First-principles data

DFT-r2SCAN run on Hf₅NiOs₄ (space group P4/mmm) finished: largest site-resolved magnetic moment = 0.75 μB, μ_0M_s = 0.00 T, abs(P(EF)) = 0.0 %, energy of the lowest non-ferromagnetic order relative to the ferromagnetic state = -41 meV per magnetic atom
DFT-r2SCAN run on Sr₂FeSbO₆ (space group I4/m) finished: largest site-resolved magnetic moment = 3.90 μB, μ_0M_s = 0.00 T, energy of the lowest non-ferromagnetic order relative to the ferromagnetic state = -61.1 meV per magnetic atom
r²SCAN+rVV10 run on CrTcCl₆ (space group R3̄) finished: largest site-resolved magnetic moment = 2.99 μB, μ_0M_s = 0.07 T, abs(P(EF)) = 100 %, energy of the lowest non-ferromagnetic order relative to the ferromagnetic state = -130 meV per magnetic atom
DFT-r2SCAN run on Na₅CoO₄F₂ (space group C2/c) finished: largest site-resolved magnetic moment = 2.86 μB, μ_0M_s = 0.00 T, energy of the lowest non-ferromagnetic order relative to the ferromagnetic state = -44 meV per magnetic atom
DFT-PBE run on Mn₂NiBe₃ (space group P6₃/mmc) finished: largest site-resolved magnetic moment = 2.66 μB, μ_0M_s = 0.00 T, abs(P(EF)) = 0.0 %, energy of the lowest non-ferromagnetic order relative to the ferromagnetic state = -205 meV per magnetic atom
r²SCAN+U run on ZnNiCo₃O₈ (space group R3m) finished: largest site-resolved magnetic moment = 1.04 μB, μ_0M_s = 0.00 T, energy of the lowest non-ferromagnetic order relative to the ferromagnetic state = -157 meV per magnetic atom
DFT-r2SCAN run on Li₂Fe₅S₈ (space group P1) finished: largest site-resolved magnetic moment = 3.42 μB, μ_0M_s = 0.15 T
DFT-r2SCAN run on V₂FeH₆ (space group Fm3̄m) finished: largest site-resolved magnetic moment = 2.05 μB, μ_0M_s = 1.21 T, abs(P(EF)) = 99 %, energy of the lowest non-ferromagnetic order relative to the ferromagnetic state = 79 meV per magnetic atom
r²SCAN+U run on MnUSnO6 (space group P312) finished: largest site-resolved magnetic moment = 4.12 μB, μ_0M_s = 0.52 T, energy of the lowest non-ferromagnetic order relative to the ferromagnetic state = 6.5 meV per magnetic atom
r²SCAN+U run on Sr₂LaFe₃O₉ (space group P3̄m1) (remark: the magnetic order is undecided) finished: largest site-resolved magnetic moment = 3.71 μB, μ_0M_s = 0.00 T; vs experiment: Sr2LaFe3O9 (P-3c1): ordered moment 2.53 μB (for Fe, 5 K, neutron powder diffraction)
r²SCAN+U run on Li2FeO3 (space group Fdd2) finished: largest site-resolved magnetic moment = 3.94 μB, μ_0M_s = 0.00 T, energy of the lowest non-ferromagnetic order relative to the ferromagnetic state = -9 meV per magnetic atom
DFT-r2SCAN run on Ba3Cr2S6 (space group R-3m) finished: largest site-resolved magnetic moment = 2.71 μB, μ_0M_s = 0.00 T, energy of the lowest non-ferromagnetic order relative to the ferromagnetic state = -57 meV per magnetic atom
r²SCAN+U run on Na₂MnO₄ (space group Cmcm) (remark: the magnetic order is undecided) finished: largest site-resolved magnetic moment = 0.84 μB, μ_0M_s = 0.12 T, energy of the lowest non-ferromagnetic order relative to the ferromagnetic state = 0.0 meV per magnetic atom
DFT-PBE run on Co₃Cl (space group I4/mmm) finished: largest site-resolved magnetic moment = 1.87 μB, μ_0M_s = 0.93 T, abs(P(EF)) = 73 %, energy of the lowest non-ferromagnetic order relative to the ferromagnetic state = 0.0 meV per magnetic atom
DFT-PBE run on trirutile Fe₂TeO₆ finished: largest site-resolved magnetic moment = 3.64 μB, μ_0M_s = 0.00 T, energy of the lowest non-ferromagnetic order relative to the ferromagnetic state = -86 meV per magnetic atom; vs experiment: ordered moment 4.2 μB (tetragonal, for Fe, neutron diffraction)
DFT-r2SCAN run on FeRh₈ (space group P3̄m1) (remark: the magnetic order is undecided) finished: largest site-resolved magnetic moment = 3.17 μB, μ_0M_s = 0.32 T, abs(P(EF)) = 9 %, energy of the lowest non-ferromagnetic order relative to the ferromagnetic state = 0.0 meV per magnetic atom
r²SCAN+rVV10 run on Sr₅As₃ (space group P6₃/mcm) finished: largest site-resolved magnetic moment = 0.05 μB, μ_0M_s = 0.05 T, abs(P(EF)) = 36 %
r²SCAN+U run on BaYFe4O8 (space group P1) finished: largest site-resolved magnetic moment = 3.69 μB, μ_0M_s = 0.06 T, energy of the lowest non-ferromagnetic order relative to the ferromagnetic state = -207 meV per magnetic atom
DFT-r2SCAN run on ThUAs₂ (space group P4/mmm) finished: largest site-resolved magnetic moment = 2.53 μB, μ_0M_s = 0.00 T, abs(P(EF)) = 0.0 %, energy of the lowest non-ferromagnetic order relative to the ferromagnetic state = -11 meV per magnetic atom
r²SCAN+U run on CoFe₂O₂F₄ (space group P2₁) finished: largest site-resolved magnetic moment = 3.86 μB, μ_0M_s = 0.00 T, energy of the lowest non-ferromagnetic order relative to the ferromagnetic state = -155 meV per magnetic atom
DFT-r2SCAN run on U₃TiGe₅ (space group P6₃/mcm) finished: largest site-resolved magnetic moment = 2.09 μB, μ_0M_s = 0.14 T, abs(P(EF)) = 30 %, energy of the lowest non-ferromagnetic order relative to the ferromagnetic state = -31 meV per magnetic atom
DFT-r2SCAN run on EuOBr (space group P4/nmm) (remark: the magnetic order is undecided) finished: largest site-resolved magnetic moment = 6.00 μB, μ_0M_s = 1.08 T, abs(P(EF)) = 100 %, energy of the lowest non-ferromagnetic order relative to the ferromagnetic state = 0.0 meV per magnetic atom
DFT-r2SCAN run on Ta₃MnCo₈ (space group P4̄m2) finished: largest site-resolved magnetic moment = 3.60 μB, μ_0M_s = 1.15 T, abs(P(EF)) = 11 %, energy of the lowest non-ferromagnetic order relative to the ferromagnetic state = 34 meV per magnetic atom
r²SCAN+U run on K2Ba2V3F12 (space group R-3) (remark: the magnetic order is undecided) finished: largest site-resolved magnetic moment = 2.17 μB, μ_0M_s = 0.12 T, energy of the lowest non-ferromagnetic order relative to the ferromagnetic state = -127 meV per magnetic atom
DFT-r2SCAN run on Co₃C (space group Pnma) finished: largest site-resolved magnetic moment = 1.38 μB, μ_0M_s = 1.27 T, abs(P(EF)) = 60 %, energy of the lowest non-ferromagnetic order relative to the ferromagnetic state = 25 meV per magnetic atom
DFT-PBE run on GaTa₄Te₄Se₄ (space group F4̄3m) finished: largest site-resolved magnetic moment = 0.06 μB, μ_0M_s = 0.02 T, abs(P(EF)) = 26 %, energy of the lowest non-ferromagnetic order relative to the ferromagnetic state = 0.5 meV per magnetic atom
DFT-r2SCAN run on CaCo₂BeB₂ (space group Cmmm) finished: largest site-resolved magnetic moment = 0.70 μB, μ_0M_s = 0.00 T, abs(P(EF)) = 0.0 %, energy of the lowest non-ferromagnetic order relative to the ferromagnetic state = -18.3 meV per magnetic atom
r²SCAN+U run on NaFePd₂O₆ (space group P2₁/m) finished: largest site-resolved magnetic moment = 3.86 μB, μ_0M_s = 0.00 T, energy of the lowest non-ferromagnetic order relative to the ferromagnetic state = -8.4 meV per magnetic atom
DFT-r2SCAN run on Na₂Ra (space group Fd3̄m) (remark: the magnetic order is undecided) finished: largest site-resolved magnetic moment = 0.16 μB, μ_0M_s = 0.00 T, abs(P(EF)) = 0.0 %
r²SCAN+U run on VH₂P₃O₁₀ (space group P2₁/c) (remark: the magnetic order is undecided) finished: largest site-resolved magnetic moment = 1.54 μB, μ_0M_s = 0.12 T
r²SCAN+U run on Fe₅Ti₂O₁₀ (space group P1) finished: largest site-resolved magnetic moment = 3.89 μB, μ_0M_s = 0.00 T, energy of the lowest non-ferromagnetic order relative to the ferromagnetic state = -64 meV per magnetic atom
r²SCAN+U run on Cs₂CoO₃ (space group Cmcm) finished: largest site-resolved magnetic moment = 2.15 μB, μ_0M_s = 0.00 T, energy of the lowest non-ferromagnetic order relative to the ferromagnetic state = -29 meV per magnetic atom